How well do first-principles methods describe L21 Ni2MnGa?

C11
- calculated, r2SCAN meta-GGA: 118.9 GPa
- calculated, CHGNet 0.3.0 (machine-learned potential): 122.9 GPa
- calculated, PET-OMat-S (machine-learned potential): 148.3 GPa
- calculated, DFT (PBEsol): 190.2 GPa
- calculated, MACE-MPA-0 (machine-learned potential): 167.4 GPa
- measured: 136 GPa (ultrasonic velocities at room temperature)
- measured: 152 GPa (L2_1 austenite, single crystal, 300 K, near-stoichiometric, ultrasound)

C12
- calculated, PET-OMat-S (machine-learned potential): 165.4 GPa
- calculated, DFT (PBEsol): 179.3 GPa
- calculated, r2SCAN meta-GGA: 185.1 GPa
- calculated, CHGNet 0.3.0 (machine-learned potential): 135.1 GPa
- calculated, MACE-MPA-0 (machine-learned potential): 155.1 GPa
- measured: 143 GPa (L2_1 austenite, single crystal, 300 K, near-stoichiometric, ultrasound)

Formation energy
- calculated, vdW-DF3-opt2: -0.263 eV/atom
- calculated, r2SCAN meta-GGA: -0.379 eV/atom
- calculated, LAK: -0.359 eV/atom
- calculated, HSEsol: -0.491 eV/atom
- calculated, DFT-LDA: -0.206 eV/atom
- calculated, r2SCANh: -0.427 eV/atom
- calculated, DFT (PBEsol): -0.257 eV/atom
- calculated, PBE0: -0.487 eV/atom
- calculated, optB86b-vdW: -0.275 eV/atom
- calculated, AM05: -0.285 eV/atom
- calculated, rVV10: -0.226 eV/atom
- calculated, r2SCAN+D3: -0.394 eV/atom
- calculated, DFT (PBE): -0.285 eV/atom
- calculated, vdW-DF2: -0.167 eV/atom
- measured: -119.2 kJ/mol, or -0.3089 eV/atom (formation enthalpy, 298 K, direct reaction calorimetry)

C44
- calculated, CHGNet 0.3.0 (machine-learned potential): 45.59 GPa
- calculated, PET-OMat-S (machine-learned potential): 114.3 GPa
- calculated, r2SCAN meta-GGA: 121.1 GPa
- calculated, MACE-MPA-0 (machine-learned potential): 120.7 GPa
- calculated, DFT (PBEsol): 124.7 GPa
- measured: 103 GPa (L2_1 austenite, single crystal, 300 K, near-stoichiometric, ultrasound)

Density
- calculated, r2SCAN+rVV10: 8.47 g/cm³
- calculated, DFT (PBE): 8.21 g/cm³
- calculated, DFT (PBEsol): 8.622 g/cm³
- calculated, r2SCAN meta-GGA: 8.37 g/cm³
- measured: 8.22 g/cm³ (L2_1, single crystal, X-ray density from cell with a = 5.805 A, X-ray diffraction)
- measured: 8.14 g/cm³ (L2_1, powder, X-ray density from cell with a = 5.823 A, X-ray diffraction)
- measured: 8.1 g/cm³ (cubic austenite, single crystal, composition close to stoichiometric)
- measured: 8.13 g/cm³ (single crystal)

Lattice constant a
- calculated, DFT-LDA: 5.639 Å
- calculated, r2SCANh: 5.82 Å
- calculated, PBE+D3: 5.739 Å
- calculated, OFR2: 5.727 Å
- calculated, r2SCAN0: 5.835 Å
- calculated, optB86b-vdW: 5.759 Å
- calculated, HSE06 hybrid DFT: 5.863 Å
- calculated, HSE06+D3: 5.781 Å
- calculated, PBE0: 5.859 Å
- calculated, r2SCAN meta-GGA: 5.769 Å
- calculated, DFT (PBE): 5.806 Å
- calculated, DFT (PBEsol): 5.713 Å
- calculated, vdW-DF-cx: 5.732 Å
- calculated, revPBE: 5.849 Å
- measured: 5.832 Å (L2_1, 298 K, X-ray diffraction)
- measured: 5.823 Å (cubic austenite)
- measured: 5.82 Å (L2_1 Heusler, austenite, above martensitic transformation, approximate, neutron diffraction)
- measured: 5.825 Å (L2_1, 298 K)

Net moment
- calculated, DFT-LDA: 0.948 μB/atom
- calculated, DFT (PBE): 1.02 μB/atom
- calculated, r2SCAN meta-GGA: 1.185 μB/atom
- calculated, r2SCANh: 1.48 μB/atom
- calculated, PBE+D3: 1.012 μB/atom
- calculated, rev-vdW-DF2: 0.982 μB/atom
- calculated, AM05: 1 μB/atom
- calculated, PBE0: 1.5 μB/atom
- calculated, N12: 0.946 μB/atom
- calculated, optB86b-vdW: 1.015 μB/atom
- calculated, LDA (VWN): 1.012 μB/atom
- calculated, TPSS: 1.024 μB/atom
- calculated, DFT (PBEsol): 0.994 μB/atom
- calculated, revPBE: 1.052 μB/atom
- measured: 1.04 μB (saturation moment per atom)

Bulk modulus
- calculated, MACE-MPA-0 (machine-learned potential): 159.2 GPa
- calculated, DFT (PBEsol): 182.6 GPa
- measured: 133 GPa
- measured: 146 GPa (L2_1)